Cu6GeMoS8 (No. 186) | r2SCAN shifted to the HSE06 gap | long-wavelength index of refraction 2.78 | electronic contribution to the dielectric constant 7.73 | real refractive index (589 nm) 3.38 | long-wavelength Δn 0.008 | optical birefringence at 589 nm 0.044 | threshold energy for direct absorption of 1 per micrometer 1.93 eV
Tl3PbZn2F9 (P-3m1) | r2SCAN shifted to the HSE06 gap | long-wavelength index of refraction 1.81 | electronic contribution to the dielectric constant 3.28 | real refractive index (589 nm) 1.85 | long-wavelength Δn 0.002 | optical birefringence at 589 nm 0.001 | constringence 33
RbLiUCl6 (P-31c) | r2SCAN+U shifted to the HSE06 gap | long-wavelength index of refraction 1.64 | electronic contribution to the dielectric constant 2.68 | real refractive index (589 nm) 1.66 | long-wavelength Δn 0.014 | optical birefringence at 589 nm 0.017 | constringence 35
KIrS2 (No. 166) | r2SCAN shifted to the HSE06 gap | long-wavelength index of refraction 2.73 | electronic contribution to the dielectric constant 7.43 | real refractive index (589 nm) 2.99 | long-wavelength Δn 0.530 | optical birefringence at 589 nm 0.691 | threshold energy for direct absorption of 1 per micrometer 2.52 eV
Ba3IrO6 (No. 128) | r2SCAN shifted to the HSE06 gap | long-wavelength index of refraction 2.27 | electronic contribution to the dielectric constant 5.17 | real refractive index (589 nm) 2.57 | long-wavelength Δn 0.051 | optical birefringence at 589 nm 0.171 | threshold energy for direct absorption of 1 per micrometer 2.28 eV
ZnGaON (No. 26) | r2SCAN shifted to the HSE06 gap | long-wavelength index of refraction 2.10 | electronic contribution to the dielectric constant 4.43 | real refractive index (589 nm) 2.20 | long-wavelength Δn 0.028 | optical birefringence at 589 nm 0.053 | threshold energy for direct absorption of 1 per micrometer 2.71 eV
C7H7Br (P21) | r2SCAN+rVV10 shifted to the HSE06 gap | long-wavelength index of refraction 1.82 | electronic contribution to the dielectric constant 3.30 | real refractive index (589 nm) 1.87 | long-wavelength Δn 0.193 | optical birefringence at 589 nm 0.225 | constringence 22
Ba3MnMo2O9 (No. 5) | r2SCAN+U shifted to the HSE06 gap | long-wavelength index of refraction 2.41 | electronic contribution to the dielectric constant 5.79 | real refractive index (589 nm) 2.08 | long-wavelength Δn 0.058 | optical birefringence at 589 nm 0.206 | threshold energy for direct absorption of 1 per micrometer 1.77 eV
BiSc3S6 (P21/m) | r2SCAN shifted to the HSE06 gap | long-wavelength index of refraction 2.93 | electronic contribution to the dielectric constant 8.60 | real refractive index (589 nm) 3.25 | long-wavelength Δn 0.063 | optical birefringence at 589 nm 0.098 | threshold energy for direct absorption of 1 per micrometer 2.84 eV
Cs3NaHg2Cl8 (P-3m1) | r2SCAN+rVV10 shifted to the HSE06 gap | long-wavelength index of refraction 1.71 | electronic contribution to the dielectric constant 2.92 | real refractive index (589 nm) 1.74 | long-wavelength Δn 0.068 | optical birefringence at 589 nm 0.073 | constringence 28
aluminium phosphate-31 | r2SCAN shifted to the HSE06 gap | long-wavelength index of refraction 1.40 | electronic contribution to the dielectric constant 1.95 | real refractive index (589 nm) 1.40 | long-wavelength Δn 0.001 | optical birefringence at 589 nm 0.001 | constringence 87; vs expt.: AlPO4 (P3221): electronic permittivity = 2.35 (along c, optical value quoted from Weber's handbook); AlPO4 (berlinite, hexagonal, P3121): refractive index = 1.529 (at 589 nm)
cesium bromodiiodide (No. 62) | r2SCAN+rVV10 shifted to the HSE06 gap | long-wavelength index of refraction 2.19 | electronic contribution to the dielectric constant 4.78 | real refractive index (589 nm) 2.41 | long-wavelength Δn 0.737 | optical birefringence at 589 nm 1.059 | constringence 5.3
Na3SmBr6 (No. 148) | r2SCAN+rVV10 shifted to the HSE06 gap | long-wavelength index of refraction 1.75 | electronic contribution to the dielectric constant 3.05 | real refractive index (589 nm) 1.78 | long-wavelength Δn 0.021 | optical birefringence at 589 nm 0.023 | constringence 30
AlV3O6 (C2) | r2SCAN+U shifted to the HSE06 gap | long-wavelength index of refraction 2.23 | electronic contribution to the dielectric constant 4.96 | real refractive index (589 nm) 2.17 | long-wavelength Δn 0.150 | optical birefringence at 589 nm 0.621 | threshold energy for direct absorption of 1 per micrometer 1.89 eV
Ba4FeRh2O9 (No. 150) | r2SCAN+U shifted to the HSE06 gap | long-wavelength index of refraction 2.34 | electronic contribution to the dielectric constant 5.47 | real refractive index (589 nm) 2.28 | long-wavelength Δn 0.551 | optical birefringence at 589 nm 0.869 | threshold energy for direct absorption of 1 per micrometer 1.53 eV
KNO (C2/m) | r2SCAN shifted to the HSE06 gap | long-wavelength index of refraction 1.65 | electronic contribution to the dielectric constant 2.72 | real refractive index (589 nm) 1.69 | long-wavelength Δn 0.447 | optical birefringence at 589 nm 0.516 | threshold energy for direct absorption of 1 per micrometer 4.09 eV
Gd(SH)3 (No. 176) | r2SCAN shifted to the HSE06 gap | long-wavelength index of refraction 2.18 | electronic contribution to the dielectric constant 4.75 | real refractive index (589 nm) 2.26 | long-wavelength Δn 0.008 | optical birefringence at 589 nm 0.016 | constringence 19
AgZn2WO6 (No. 12) | r2SCAN shifted to the HSE06 gap | long-wavelength index of refraction 2.42 | electronic contribution to the dielectric constant 5.86 | long-wavelength Δn 0.453 | optical birefringence at 589 nm 0.751 | threshold energy for direct absorption of 1 per micrometer 2.01 eV
Rb2Hf(PO4)2 (P-3) | r2SCAN shifted to the HSE06 gap | long-wavelength index of refraction 1.59 | electronic contribution to the dielectric constant 2.52 | real refractive index (589 nm) 1.60 | long-wavelength Δn 0.004 | optical birefringence at 589 nm 0.005 | constringence 60
ZnGa2O4 (Imma) | r2SCAN shifted to the HSE06 gap | long-wavelength index of refraction 1.90 | electronic contribution to the dielectric constant 3.62 | real refractive index (589 nm) 1.93 | long-wavelength Δn 0.011 | optical birefringence at 589 nm 0.010 | constringence 40; vs expt.: ZnGa2O4 (Fd-3m): electronic permittivity = 3.78 (single crystal, infrared ellipsometry); ZnGa2O4 (spinel, Fd-3m): refractive index = 1.936 (single crystal, at 800 nm, ellipsometry)
LaNpO2I2 (No. 99) | r2SCAN+rVV10 shifted to the HSE06 gap | long-wavelength index of refraction 2.11 | electronic contribution to the dielectric constant 4.44 | real refractive index (589 nm) 2.17 | long-wavelength Δn 0.112 | optical birefringence at 589 nm 0.131 | constringence 24
Ti2SnO6 (No. 162) | r2SCAN shifted to the HSE06 gap | long-wavelength index of refraction 2.26 | electronic contribution to the dielectric constant 5.12 | real refractive index (589 nm) 2.35 | long-wavelength Δn 0.142 | optical birefringence at 589 nm 0.155 | constringence 21
Mg30NbVO32 (No. 123) | r2SCAN+U shifted to the HSE06 gap | long-wavelength index of refraction 1.75 | electronic contribution to the dielectric constant 3.05 | real refractive index (589 nm) 1.77 | long-wavelength Δn 0.002 | optical birefringence at 589 nm 0.003 | threshold energy for direct absorption of 1 per micrometer 4.16 eV
AgCu3O2 (R-3m) | r2SCAN shifted to the HSE06 gap | long-wavelength index of refraction 2.58 | electronic contribution to the dielectric constant 6.65 | real refractive index (589 nm) 2.94 | long-wavelength Δn 0.227 | optical birefringence at 589 nm 0.399 | threshold energy for direct absorption of 1 per micrometer 1.97 eV